DFT results

Task: estimate the PET-OMat-S (machine-learned potential) result for FeAu2Ga in Fm-3m, No. 225 (remark: not the ground state).
Answer: polycrystalline shear modulus in the Voigt-Reuss-Hill approximation 14.65 GPa, polycrystalline Young's modulus (Hill) 42.18 GPa, elastic stiffness coefficient c11 152.8 GPa, elastic stiffness coefficient c12 82.14 GPa, elastic stiffness coefficient c13 114.2 GPa and elastic stiffness coefficient c33 120.3 GPa

Q: What does SevenNet-0 (machine-learned potential) give for CsTlTe in P3m1 (remark: doubtful: it relaxed to a cell whose proportions differ from the given one's by over 8%)?
A: The polycrystalline shear modulus in the Voigt-Reuss-Hill approximation is 3.39 GPa, the polycrystalline Young's modulus (Hill) is 9.35 GPa, the elastic stiffness coefficient c11 is 15.25 GPa, the elastic stiffness coefficient c12 is 9.69 GPa, the elastic stiffness coefficient c13 is 12.38 GPa and the elastic stiffness coefficient c33 is 19.59 GPa.

Task: estimate the PET-OMat-S (machine-learned potential) result for TiMnAu4Zn2 in P4/mmm.
Answer: polycrystalline shear modulus in the Voigt-Reuss-Hill approximation 19.10 GPa, polycrystalline Young's modulus (Hill) 54.35 GPa, elastic stiffness coefficient c11 181.7 GPa, elastic stiffness coefficient c12 57.13 GPa, elastic stiffness coefficient c13 112.5 GPa and elastic stiffness coefficient c33 131.3 GPa

Q: What does PET-MAD-S 1.6 (machine-learned potential) give for Mg3CdSSeTe2 in Cm?
A: The polycrystalline shear modulus in the Voigt-Reuss-Hill approximation is 16.01 GPa, the polycrystalline Young's modulus (Hill) is 42.80 GPa, the ν (Hill average) is 0.337, the aggregate compressional wave velocity VP is 4.078 km s⁻¹, the transverse elastic wave velocity in the polycrystal is 2.023 km s⁻¹ and the elastic Debye temperature θD is 219.3 K.

Task: estimate the SevenNet-l3i5 (machine-learned potential) result for Y6Zn5Sn in Immm, No. 71.
Answer: polycrystalline shear modulus in the Voigt-Reuss-Hill approximation 22.36 GPa, polycrystalline Young's modulus (Hill) 59.76 GPa and ν (Hill average) 0.336

Q: What does PET-MAD-S 1.6 (machine-learned potential) give for Ca6Si2NF in Fm-3m, No. 225?
A: The polycrystalline shear modulus in the Voigt-Reuss-Hill approximation is 45.92 GPa, the polycrystalline Young's modulus (Hill) is 105.8 GPa, the elastic stiffness coefficient c11 is 114.6 GPa, the elastic stiffness coefficient c12 is 18.74 GPa, the elastic stiffness coefficient c44 is 44.63 GPa and the ν (Hill average) is 0.152.

Q: What does Stillinger-Weber (force field) give for Zn7S2Te5 in R3m?
A: The polycrystalline shear modulus in the Voigt-Reuss-Hill approximation is 30.26 GPa, the polycrystalline Young's modulus (Hill) is 80.42 GPa, the elastic stiffness coefficient c11 is 136.9 GPa, the elastic stiffness coefficient c12 is 67.30 GPa, the elastic stiffness coefficient c13 is 49.51 GPa and the elastic stiffness coefficient c33 is 108.4 GPa.

Task: estimate the PBEsol result for RuPt4NiSi4 in Amm2.
Answer: polycrystalline shear modulus in the Voigt-Reuss-Hill approximation 61.87 GPa, polycrystalline Young's modulus (Hill) 168.9 GPa, ν (Hill average) 0.365, aggregate compressional wave velocity VP 4.850 km s⁻¹, transverse elastic wave velocity in the polycrystal 2.234 km s⁻¹ and elastic Debye temperature θD 310.2 K

Q: What does PET-OMat-S (machine-learned potential) give for Hf6CrOsRu4 in Immm?
A: The polycrystalline shear modulus in the Voigt-Reuss-Hill approximation is 90.18 GPa, the polycrystalline Young's modulus (Hill) is 231.8 GPa, the ν (Hill average) is 0.285, the aggregate compressional wave velocity VP is 4.641 km s⁻¹, the transverse elastic wave velocity in the polycrystal is 2.545 km s⁻¹ and the elastic Debye temperature θD is 328.1 K.

Task: estimate the PET-OMat-S (machine-learned potential) result for Hf3Te2Se in R32.
Answer: polycrystalline shear modulus in the Voigt-Reuss-Hill approximation 71.72 GPa, polycrystalline Young's modulus (Hill) 178.7 GPa, elastic stiffness coefficient c11 172.0 GPa, elastic stiffness coefficient c12 71.54 GPa, elastic stiffness coefficient c13 87.60 GPa and elastic stiffness coefficient c33 234.3 GPa

Task: estimate the PET-OMat-S (machine-learned potential) result for Mg4LaAl3 in P4/mmm, No. 123.
Answer: polycrystalline shear modulus in the Voigt-Reuss-Hill approximation 30.40 GPa, polycrystalline Young's modulus (Hill) 75.04 GPa, elastic stiffness coefficient c11 82.08 GPa, elastic stiffness coefficient c12 27.80 GPa, elastic stiffness coefficient c13 30.90 GPa and elastic stiffness coefficient c33 80.28 GPa

Q: What does MACE-MPA-0 (machine-learned potential) give for Ta2NbRe4 in C2/m, No. 12?
A: The polycrystalline shear modulus in the Voigt-Reuss-Hill approximation is 122.0 GPa, the polycrystalline Young's modulus (Hill) is 325.9 GPa, the ν (Hill average) is 0.335, the aggregate compressional wave velocity VP is 5.284 km s⁻¹, the transverse elastic wave velocity in the polycrystal is 2.630 km s⁻¹ and the elastic Debye temperature θD is 347.8 K.

Q: What does MACE-MPA-0 (machine-learned potential) give for NbWMo2 in P4/mmm, No. 123?
A: The polycrystalline shear modulus in the Voigt-Reuss-Hill approximation is 118.3 GPa, the polycrystalline Young's modulus (Hill) is 313.5 GPa, the elastic stiffness coefficient c11 is 444.9 GPa, the elastic stiffness coefficient c12 is 269.5 GPa, the elastic stiffness coefficient c13 is 180.3 GPa and the elastic stiffness coefficient c33 is 539.3 GPa.

Task: estimate the PET-OMat-S (machine-learned potential) result for MoIr2Ga in P4/mmm, No. 123.
Answer: polycrystalline shear modulus in the Voigt-Reuss-Hill approximation 121.4 GPa, polycrystalline Young's modulus (Hill) 313.8 GPa, elastic stiffness coefficient c11 475.7 GPa, elastic stiffness coefficient c12 128.9 GPa, elastic stiffness coefficient c13 177.3 GPa and elastic stiffness coefficient c33 358.9 GPa

Q: What does GFN1-xTB (tight binding) give for Ga3BP4 in R3m, No. 160?
A: The polycrystalline shear modulus in the Voigt-Reuss-Hill approximation is 40.18 GPa, the polycrystalline Young's modulus (Hill) is 103.8 GPa, the elastic stiffness coefficient c11 is 132.2 GPa, the elastic stiffness coefficient c12 is 62.34 GPa, the elastic stiffness coefficient c13 is 46.25 GPa and the elastic stiffness coefficient c33 is 174.2 GPa.

Task: estimate the PET-OMat-S (machine-learned potential) result for BaCa3Pd in I4mm, No. 107.
Answer: polycrystalline shear modulus in the Voigt-Reuss-Hill approximation 10.31 GPa, polycrystalline Young's modulus (Hill) 25.85 GPa, elastic stiffness coefficient c11 40.14 GPa, elastic stiffness coefficient c12 12.27 GPa, elastic stiffness coefficient c13 8.80 GPa and elastic stiffness coefficient c33 23.62 GPa

Q: What does PET-OMat-S (machine-learned potential) give for Ba2SrIn in P4/mmm?
A: The polycrystalline shear modulus in the Voigt-Reuss-Hill approximation is 8.40 GPa, the polycrystalline Young's modulus (Hill) is 20.98 GPa, the elastic stiffness coefficient c11 is 27.17 GPa, the elastic stiffness coefficient c12 is 11.14 GPa, the elastic stiffness coefficient c13 is 8.92 GPa and the elastic stiffness coefficient c33 is 17.26 GPa.

Q: What does PBEsol give for NaTaN2 in I-42d?
A: The polycrystalline shear modulus in the Voigt-Reuss-Hill approximation is 35.48 GPa, the polycrystalline Young's modulus (Hill) is 90.84 GPa, the elastic stiffness coefficient c11 is 119.2 GPa, the elastic stiffness coefficient c12 is 33.85 GPa and the elastic stiffness coefficient c13 is 55.17 GPa.

Task: estimate the PET-MAD-S 1.6 (machine-learned potential) result for Ba2Br5 in Ibam.
Answer: polycrystalline shear modulus in the Voigt-Reuss-Hill approximation 14.93 GPa, polycrystalline Young's modulus (Hill) 38.12 GPa, ν (Hill average) 0.277, aggregate compressional wave velocity VP 3.154 km s⁻¹, transverse elastic wave velocity in the polycrystal 1.753 km s⁻¹ and elastic Debye temperature θD 181.4 K

Task: estimate the PET-OMAD-S (machine-learned potential) result for Ta6W in R-3, No. 148.
Answer: polycrystalline shear modulus in the Voigt-Reuss-Hill approximation 28.93 GPa, polycrystalline Young's modulus (Hill) 82.54 GPa, elastic stiffness coefficient c11 229.5 GPa, elastic stiffness coefficient c12 168.2 GPa, elastic stiffness coefficient c13 166.3 GPa and elastic stiffness coefficient c33 223.5 GPa

Q: What does rigid-ion Morse (force field) give for Sr3CaGe2O8 in Amm2, No. 38?
A: The polycrystalline shear modulus in the Voigt-Reuss-Hill approximation is 64.74 GPa, the polycrystalline Young's modulus (Hill) is 167.7 GPa, the maximum zone-centre vibrational frequency of the computational cell is 895.0 cm^-1, the alloy formation enthalpy from the I4/mmm parent compounds Ca2GeO4 and Sr2GeO4 is 10.62 meV/atom, the ν (Hill average) is 0.295 and the aggregate compressional wave velocity VP is 6.455 km s⁻¹.

Q: What does r²SCAN give for TiPtSi in P-62m?
A: The polycrystalline shear modulus in the Voigt-Reuss-Hill approximation is 100.3 GPa, the polycrystalline Young's modulus (Hill) is 258.4 GPa, the energy relative to the Pnma phase is 44.95 meV/atom, the ν (Hill average) is 0.288, the aggregate compressional wave velocity VP is 5.769 km s⁻¹ and the transverse elastic wave velocity in the polycrystal is 3.150 km s⁻¹.

In the lab, AlSb (F-43m) shows a shear modulus of 31.1 GPa (zincblende, isotropic polycrystal average), a Young's modulus of 79.4 GPa (zincblende, isotropic polycrystal average), a C11 of 89.39 GPa (sphalerite, 300 K, ultrasonic wave propagation), a C12 of 43 GPa and a C44 of 40.76 GPa.
Task: estimate the PBEsol result for AlSb in F-43m.
Answer: polycrystalline shear modulus in the Voigt-Reuss-Hill approximation 29.08 GPa, polycrystalline Young's modulus (Hill) 74.01 GPa, elastic stiffness coefficient c11 81.16 GPa, elastic stiffness coefficient c12 40.80 GPa and elastic stiffness coefficient c44 37.14 GPa

Task: estimate the PET-OMAD-S (machine-learned potential) result for Ni2Si3 in P63/mmc, No. 194.
Answer: polycrystalline shear modulus in the Voigt-Reuss-Hill approximation 72.18 GPa, polycrystalline Young's modulus (Hill) 188.5 GPa, elastic stiffness coefficient c11 244.1 GPa, elastic stiffness coefficient c12 148.4 GPa, elastic stiffness coefficient c13 89.50 GPa and elastic stiffness coefficient c33 314.2 GPa